Calculated properties

ScSmO3 [Pnma] was studied in DD-r2SCANH (remark: 4f levels left out), where its excess of the least direct gap over the band gap by DD-r2SCANH equals 0.00 eV.
Within r2SCAN, VW3Cr2B4 [Amm2] is found to have a field gradient Vzz (V) of 0.54 ×10²¹ V/m², a field gradient's asymmetry (V) of 0.11, a quadrupole coupling size (V) of 0.680 MHz, a highest NQR line (V) of 0.145 MHz, a field gradient Vzz (Cr) of -0.56 ×10²¹ V/m² and a field gradient's asymmetry (Cr) of 0.57.
Within r2SCAN, Zr4Ni3As8 [P-4m2] is found to have a width of hyperbolic range of 0.00 eV and a mean interband ε2 from 800 to 2500 nm of 44.
Within r2SCAN, LiPdPb [P63/mmc] is found to have a states at Fermi level with spin-orbit coupling of 0.34 per eV per atom.
Within PBEsol, Mo2Hf2C3N [Pmmm] is found to have a lowest optical phonon at the zone centre (negative if imaginary) of 53.83 cm⁻¹.
CaGeN [P4/nmm] was studied in SCAN, where its density of states within about 0.2 eV of the Fermi level equals 0.163 states/eV per atom.
Within r2SCAN, Cu3Sr6N5 [P42mc] is found to have an energy of formation of -0.62 eV/atom.
thortveitite-type Ca2As2O7 was studied in r2SCAN, where its nearest neighbours (As–O) equals 1.67 Å and its nearest neighbours (Ca–O) equals 2.32 Å.
WNi9Sn2 [P4/mmm] was studied in r2SCAN, where its plasma frequency equals 2.55 eV, its rms Fermi velocity equals 1.81 ×10⁵ m/s, its resistivity times mean free path equals 15.1 ×10⁻¹⁶ Ω m², its lowest plasma frequency equals 2.08 eV, its highest plasma frequency equals 2.76 eV and its resistivity times mean free path along best axis equals 13.0 ×10⁻¹⁶ Ω m².
V2CrCN2 [Fmmm] was studied in PBEsol, where its density of states within about 0.4 eV of the Fermi level equals 0.743 states/eV per atom and its largest spin moment on one atom equals 1.187 μB.
Experimentally, Mn2GeSe4 (Pnma) has a volume of 23.35 Å³/atom (diffraction). Within r2SCAN+rVV10, Mn2GeSe4 [I-42m] is found to have a volume of 25.6 Å³/atom.
Within HSE06 with spin-orbit coupling where it matters, averaged at 300 K, over all directions, Be2ZnCdTe4 [Pmn21] is found to have a mean hole mass in HSE06 of 0.40 mₑ.
Within r2SCAN, ZnCo2Y5 [I4/mcm] is found to have an electrons per atom (filled shells, Y 4d) of 2.2, a band centre from the Fermi level (filled shells, Y 4d) of -1.54 eV, an electrons per atom (filled shells, Co 3d) of 7.9, a band centre from the Fermi level (filled shells, Co 3d) of -1.99 eV, an electrons per atom (filled shells, Zn 3d) of 9.9 and a band centre from the Fermi level (filled shells, Zn 3d) of -7.04 eV.
Zn3HgSe4 [P-43m] (keeping the HgZn3S4 lattice) was studied in r2SCAN, where its mean electronic relative permittivity equals 7.168, its long-wavelength refractive index (mean over directions) equals 2.677 and its birefringence (extraordinary less ordinary index) equals 0.000.
Within r2SCAN+rVV10, Tl2CsTeSe [P21/m] is found to have a reflectance (450 nm) of 29 %, a reflectance (550 nm) of 26 %, a reflectance (633 nm) of 28 % and a reflectance (650 nm) of 28 %.
Within r2SCAN, CaBaPH [P63mc] is found to have a lowest optical phonon at the zone centre (negative if imaginary) of 60.52 cm⁻¹, a mean electronic relative permittivity of 5.457, a long-wavelength refractive index (mean over directions) of 2.336 and a birefringence (extraordinary less ordinary index) of 0.050.
Cmcm InBr(010) on P-4m2 InGaAs2(100) [zincblende (110)] was studied in r2SCAN+rVV10 with HSE06 band edges, where its valence offset (film less substrate) equals -0.0568 eV and its conduction offset (film less substrate) equals 0.690 eV.
VMoO5 [P4/n] was studied in r2SCAN+U+rVV10, where its thermal pressure at 300 K (a) equals 1.4 MPa/K, its thermal pressure at 300 K (b) equals 1.4 MPa/K and its thermal pressure at 300 K (c) equals 2.0 MPa/K.
An oxygen-for-phosphorus substitution in CdSiP2 [I-42d] was studied in r2SCAN with HSE06 band edges (remark: further charges may be stable), where its emission width at 300 K (hole capture at charge -1) equals 0.33 eV.
PbHgSn2Se4 [Pmmm] was studied in MACE-MPA-0 (machine-learned potential), where its volume equals 27.3 Å³/atom.
YbNaFr2F6 [Fm-3m] was studied in r2SCAN, where its energy above hull equals 0.0 meV/atom, its density equals 6.67 g/cm³ and its formation energy with spin-orbit coupling equals -3.449 eV/atom.
Ba3FeNb2O9 [C2/m] was studied in r2SCAN+U and HSE06, where its strongest infrared line equals 186 cm-1, its strongest infrared line's intensity equals 2685 km/mol, its total infrared intensity equals 19339 km/mol and its highest polar longitudinal frequency equals 785 cm-1.
Within r2SCAN, Na6Ge2S7 [C2/c] is found to have an electrons per atom (filled shells, Ge 4s) of 1.2, a band centre from the valence band top (filled shells, Ge 4s) of -9.45 eV, an electrons per atom (filled shells, Ge 4p) of 2.2, an electrons per atom (filled shells, S 3p) of 4.9 and a band centre from the valence band top (filled shells, S 3p) of -1.38 eV.
Within PET-OMat, harmonic, on a structure that the potential relaxed and DFT didn't, NiMgLaN2 [P4/nmm] is found to have a lowest optical phonon at Γ (negative if imaginary) by a learned potential of 30 cm⁻¹, a highest phonon at Γ without the LO shift by a learned potential of 754 cm⁻¹, a lowest phonon among the waves that double the cell (negative if imaginary) by a learned potential of 15 cm⁻¹, a most imaginary phonon (negative, or 0 if there is none) by a learned potential of 0 cm⁻¹, a top of the phonon spectrum by a learned potential of 754 cm⁻¹ and a mean phonon frequency by a learned potential of 292 cm⁻¹.
Within vdW-DF2, the (100) surface of TiVAs [P4/nmm] (10.6 Å film) is found to have a work function of 3.73 eV.
a PbI2/PtO2 van der Waals heterostructure was studied in r2SCAN+rVV10 with HSE06 band edges (remark: this method failed a lab check: barrier for holes), where its hole barrier from the lower sheet into the upper equals -1.370 eV.
Within r2SCAN, the (11-1) surface of Cr2NiAg2S6 [C2/m] (top layer S, then AgCr) is found to have a moment within spheres of topmost atoms (Cr) of 1.89 μB.
Within r2SCAN, Ba3AlO4 [Pnma] (at 300 K) is found to have a lattice thermal conductivity of 1.5 W/(m K), an isotopically pure lattice thermal conductivity of 1.5 W/(m K), a lattice thermal conductivity in 100 nm grains of 1.2 W/(m K), a lattice thermal diffusivity of 0.87 mm²/s, an isochoric heat capacity of 1.76 MJ/(m³ K) and a heat capacity weighted anharmonic linewidth percent of frequency of 4.0.
Measurements on AgO (P21/c) find a density of 7.483 g/cm³ (298 K). AgO [P21/c] was studied in r2SCAN, where its density equals 7.60 g/cm³, its energy above competing phases equals -38 meV/atom and its cohesive energy equals 3.00 eV/atom.
Within r2SCAN+rVV10 with HSE06 band edges, a promethium-for-cadmium substitution in chalcopyrite CdGeAs2 (in the growth environment that most promotes this defect) is found to have a formation energy with Fermi level in mid gap of 1.92 eV.
Within r2SCAN, Sc3Co2Ga4 [C2/m] is found to have a states at the Fermi level per eV per atom of its element (Sc 3d) of 0.66, a states at the Fermi level per eV per atom of its element (Co 3d) of 0.67, a states at the Fermi level per eV per atom of its element (Ga 4s) of 0.022 and a states at the Fermi level per eV per atom of its element (Ga 4p) of 0.30.
HfNa5As3 [P21/c] was studied in HSE06, where its theoretical least direct gap equals 1.61 eV, its theoretical band gap with spin-orbit coupling equals 1.57 eV and its theoretical least direct gap with spin-orbit coupling equals 1.61 eV.